First-principles data

VCoB8 (No. 43) by DFT-r2SCAN => E_f -0.19 eV/atom
V2Be2CN2 (No. 164) by r2SCAN+rVV10 => E_f -0.94 eV/atom
perovskite calcium tin oxide by DFT-r2SCAN => volume 12.4 A^3/atom; vs experiment: volume 12.42 Å³/atom (diffraction)
Mn2O3 (dimanganese trioxide) (No. 15) by r2SCAN+U => lowest energy among non-FM spin configurations, referenced to FM 12.8 meV per magnetic atom
NaCuOF (No. 47) by DFT-r2SCAN => net spin moment 0.00 μB/atom
B3 beryllium telluride, biaxially strained by +1.5% in the (001) plane by mBJ => calculated energy gap 2.48 eV; vs experiment: unstrained BeTe (zinc blende, F-43m): band gap 2.8 eV (300 K, indirect, optical reflection)
AgScHf2O6 (No. 12) by DFT-r2SCAN => volume 16.2 A^3/atom
Sr4Fe4O11 (I4/mmm) by r2SCAN+U => maximum magnetic moment on an individual atom 3.83 μ_B, saturation magnetic polarisation J_s 0.00 T, lowest energy among non-FM spin configurations, referenced to FM -125 meV per magnetic atom; vs experiment: Sr4Fe4O11 (Cmmm): ordered moment 3.55 μB (for Fe, the largest, as the other Fe site stays paramagnetic)
SrP3 (No. 12) by DFT-r2SCAN => maximum phonon frequency ω_max at the Gamma point (no NAC) 441 cm⁻¹, min. optical phonon freq. 67 cm⁻¹, Sr vibrational wavenumber (in phase with its own images) 117 cm⁻¹
AlBNP(11-20) surface (No. 156), film 7.9 angstroms in thickness by HSE06@PBE => valence band maximum below the vacuum level 5.66 eV
CdCl2 (cadmium(II) chloride) (No. 166) by PBE+D3(BJ) => minimum optical phonon frequency ω_min at the Γ point (imaginary modes negative) 124.9 cm⁻¹, mean κ_lat (T = 300 K) 2.220 W/m-K, κ_ph(300 K) perpendicular to the c axis 2.976 W/m-K
LiSrAs (No. 62) by DFT-HSE06 => calculated E_g (direct) 1.69 eV
Ta5AlGe2 (No. 140) by DFT-PBE => E_f -0.33 eV/atom
UTa2B6 (No. 191) by DFT-r2SCAN => shear modulus 239 GPa, Young's modulus (Y) 553 GPa
CdBiS2Br(110) surface (No. 12), film 7.8 angstroms in thickness by DFT (LDA) => calculated energy gap 1.87 eV
fluorite calcium difluoride, biaxially strained by -1% in the (111) plane by GW (G₀W₀@PBE) => calculated lowest direct bandgap 10.93 eV; vs experiment: unstrained CaF2 (fluorite, Fm-3m): smallest direct gap 11.7 eV (single crystal, Γ15-Γ1 interband transition, above exciton peak, reflection spectra)
AgCd (No. 221), +2.4% [111] uniaxial strain, lateral dimensions fixed by MS2 => calculated energy gap 0.00 eV; vs experiment: unstrained AgCd (Pm-3m): band gap 0 eV (metallic, no gap)
BeHg3Zn2Te6 (No. 8) by GLLB-SC => hole effective mass (harmonic mean over directions) 0.107 m_0
Mg2CdMoO6 (No. 146), gap: HSE06, wavelength: 589, thickness: 500 by r2SCAN with independent particles and HSE06's gap, where absorption reaches 1 per μm (remark: by direct transitions alone, 0.11 eV above the indirect gap) => photon energy at which the absorption coefficient reaches 1 μm⁻¹ 3.58 eV
ScCuS2 (P3m1), -0.8% uniaxial strain along [0001] by DFT-PBEsol => minimum optical phonon frequency ω_min at the Γ point (imaginary modes negative) 109.5 cm⁻¹, mean κ_lat (T = 300 K) 5.450 W/m-K, κ_ph(300 K) perpendicular to the c axis 6.045 W/m-K, κ_L,c(300 K) 4.260 W/m-K, mean phonon thermal conductivity κ_ph at 300 K, excluding phonon-isotope scattering 5.476 W/m-K
Mg2HgIn2Ga (No. 6), cell parameters taken from Mg2HgIn2Pb by DFT-PBEsol => electronic density of states near the Fermi level (within about 0.4 eV) 0.435 states/eV per atom
KNO (P-1) by DFT-r2SCAN => high-frequency dielectric constant ε_∞ 2.53, frequency of the softest optical mode at the Brillouin-zone center 66 cm⁻¹, ω_max(Γ) with LO–TO splitting 1367 cm⁻¹
CaSm2BeO5 (No. 26) by DFT-HSE06 => volume 11.8 A^3/atom
Sr2PtH2 (No. 139) by DFT-HSE06 => calculated E_g (direct) 1.58 eV